| Formula | Space group | Case | Method | Remark | Result | observed |
|---|---|---|---|---|---|---|
| Sr2CdZnO2S2 | P3m1, No. 156 | - | r²SCAN shifted to the HSE06 gap | - | static refractive index n(0) 2.08; ion-clamped dielectric constant 4.33; index of refraction at 589 nm 2.16; double refraction at long wavelengths 0.090; Δn at 589 nm 0.109; V_d 18 | - |
| 1L platinum ditelluride on a ruthenium dioxide (110) electrode | - | - | r²SCAN+rVV10 with HSE06 band edges | this method failed a lab check: a barrier's change between two contacts, against spectra | electron Schottky barrier 0.833 eV; hole Schottky barrier -0.182 eV | - |
| ZrP2S6 | P42/m | - | GW (G0W0 from r²SCAN) | - | computed minimum vertical gap between the valence and conduction bands 3.26 eV; Z factor at the valence band edge 0.75; quasiparticle residue at the bottom of the conduction band 0.76; computed band-gap energy (incl. SOC) 2.90 eV; computed lowest direct energy gap with spin–orbit effects 3.25 eV | - |
| A15 Ta3Au | Pm-3n | - | DFT-r2SCAN | - | average volume per atom 17.7 Å³/atom | volume = 17.78 Å³/atom (diffraction) |
| BaCoRhO6 | P1, No. 1 | - | r²SCAN+U | - | net magnetic moment μ 0.00 Bohr magnetons per atom | - |
| C16H28N2NiO10S4 | P-1, No. 2 | - | r²SCAN+rVV10 | - | V_zz at the N nucleus -2.46 ×10²¹ V/m²; N quadrupolar asymmetry parameter η_Q 0.97; absolute value of the nuclear quadrupole coupling constant of nitrogen 1.22 MHz; highest nuclear quadrupole resonance frequency of nitrogen 1.21 MHz; V_zz at the Ni nucleus -13.3 ×10²¹ V/m²; Ni quadrupolar asymmetry parameter η_Q 0.09 | - |
| Mg2SnGeN4 | Pmn21 | - | DFT-r2SCAN | - | highest polar LO phonon frequency 773 cm^-1 | - |
| TbNi4Au | F-43m | - | DFT-r2SCAN | - | magnitude of the Ni spin magnetic moment with spin-orbit coupling, excluding 4f moments 0.40 μB; total m_s (with SOC, excl. 4f) 1.33 μB per formula unit | - |
| ZnPtF6 | R-3, No. 148 | Zn-site vacancy (VZn) | r²SCAN with HSE06 band edges | further charges may be stable | unpaired electron number in the q = 0 state 2; unpaired electron number in the q = -1 state 1; unpaired electron number in the q = -2 state 0.00 | - |
| Zr2SSeTe2 | P3m1 | - | r²SCAN+SOC | - | density of states N(E) averaged over approximately E_F ± 0.2 eV 0.404 states/eV per atom | - |
| hexagonal perovskite Ba5Ta4O15 | - | - | DFT-r2SCAN | - | a-axis length 5.812 Å; length of lattice vector c 11.887 Å | a = 5.79, c = 11.75 Å (Ba5Ta4O15 type) |
| ZnNi4O5 | Immm, No. 71 | (010) facet, top layer ZnNi4O5, then ZnNi4O5 | r²SCAN+U | - | unoccupied surface-state position below the conduction band edge 0.31 eV; mean tensile surface stress (τ_11 + τ_22)/2 3.7 N/m | - |
| ZnGa | C2/m | - | DFT-r2SCAN | - | optical absorption per unit volume of a small spherical particle in water between 400 and 700 nm 4.8 μm²/μm³; optical absorption per unit volume of a small spherical particle in water between 700 and 1350 nm 1.8 μm²/μm³ | - |
| sulvanite-type copper vanadium selenide (100) deposited on cubic carbon(100) | - | - | r²SCAN+rVV10 | - | shortest distance across the interface 1.95 Å | - |
| Cs2ZnMnF6 | Fm-3m, No. 225 | - | DFT-HSE06 | - | computed minimum vertical gap between the valence and conduction bands 5.26 eV | - |
| HfAlSi | P3212, No. 153 | - | DFT-r2SCAN | - | formation energy -0.28 eV atom⁻¹ | - |
| Ca5GeBr12 | C2/m, No. 12 | at 300 K | r²SCAN+rVV10 | - | wavenumber below which vibrational modes carry 50% of the heat current 35 cm^-1; wavenumber below which vibrational modes carry 90% of the heat current 80 cm^-1 | - |
| MgAu2Zn | P4/mmm | - | DFT-r2SCAN | - | V_zz at the Mg nucleus 0.13 ×10²¹ V/m²; Mg quadrupolar asymmetry parameter η_Q 0.00; absolute value of the nuclear quadrupole coupling constant of magnesium 0.602 MHz; highest nuclear quadrupole resonance frequency of magnesium 0.181 MHz; V_zz at the Zn nucleus -0.48 ×10²¹ V/m²; Zn quadrupolar asymmetry parameter η_Q 0.00 | - |
| non-crystalline Zr–Mg–O (25.7 at.% Zr, 11.5 at.% Mg and 62.8 at.% O) | - | - | r²SCAN+rVV10 | a learned potential made the glass | ⟨Z*⟩ of Mg 2.17 e; ⟨Z*⟩ of O -2.44 e; ⟨Z*⟩ of Zr 5.01 e | - |
| Si3As4 | P-43m, No. 215 | - | r²SCAN+rVV10 | - | D_calc 4.26 g cm⁻³; cohesion energy 3.87 eV atom⁻¹ | - |
| Ti3Ni4Bi4 | I-42m, No. 121 | - | DFT-r2SCAN | - | mean phonon frequency ⟨ω⟩ for Ti atoms 217 cm^-1; mean phonon frequency ⟨ω⟩ for Ni atoms 200 cm^-1; mean phonon frequency ⟨ω⟩ for Bi atoms 105 cm^-1 | - |
| Ni(O2)F | C2221, No. 20 | - | r²SCAN+U | without LO-TO splitting | highest optical phonon frequency at Γ 1152 cm^-1 | - |
| alpha-dibismuth trimolybdenum dodecaoxide | - | at 300 K | DFT-r2SCAN | - | frequency at which the normalised accumulated lattice thermal conductivity for 100 nm crystallites reaches 50% 37 cm^-1; frequency at which the normalised accumulated lattice thermal conductivity for 100 nm crystallites reaches 90% 568 cm^-1 | - |
| Si2(CN2)N2 | Aea2, No. 41 | - | DFT-r2SCAN | - | number of 3p electrons per silicon atom in filled states 1.2; Si 3p-band center vs. VBM (occupied states) -5.68 eV; number of 2p electrons per carbon atom in filled states 1.9; C 2p-band center vs. VBM (occupied states) -4.68 eV; number of 2p electrons per nitrogen atom in filled states 4.4; N 2p-band center vs. VBM (occupied states) -3.75 eV | - |
| titanium monotelluride | Pnma, No. 62 | - | DFT-r2SCAN | - | modulus of rigidity (G) 45.9 GPa; Young's modulus E 106 GPa; Poisson's ratio ν 0.16; D_calc 6.48 g cm⁻³; K 49.9 GPa; universal anisotropy index A^U 0.86 | - |
| BaGe2P2 | P42mc | - | DFT-r2SCAN | - | Ba RMS displacement per axis at 0 K 0.044 Å; Ge RMS displacement per axis at 0 K 0.041 Å; P RMS displacement per axis at 0 K 0.052 Å | - |
| Y2Ru2Al | Cmce, No. 64 | - | DFT-r2SCAN | - | hyperbolic spectral bandwidth Δ(ħω) 0.00 eV; average interband ε₂ between 800 and 2500 nm 41 | - |
| Y4BBr5 | C2/m, No. 12 | - | r²SCAN+rVV10 | - | modulus of rigidity (G) 24 GPa; Young's modulus E 58 GPa | - |
| cubic silver(I) oxide | - | (221) facet, top layer a half-occupied layer of Ag, then O | DFT-r2SCAN | - | mean surface excess energy per unit area 0.63 J/m²; mean tensile surface stress averaged over in-plane directions 0.6 N/m | - |
| Ba2MnF6 | P-3m1, No. 164 | - | r²SCAN+U | - | ab-plane hole mass 8.3 mₑ | - |
| Sc2GeO5 | C2/c, No. 15 | valence-band holes | HSE06 + SOC | - | Seebeck coefficient α for a doping density of 1e+18/cm³ at 600 K 705 μV/K; Seebeck coefficient α for a doping density of 1e+19/cm³ at 600 K 507 μV/K; Seebeck coefficient α for a doping density of 1e+20/cm³ at 600 K 308 μV/K | - |
| body-centered cubic silver orthophosphate | - | inner-shell 3d5/2 electrons of Ag atoms | DFT-HSE06 | - | binding energy with respect to the top of the valence band 364.52 eV | - |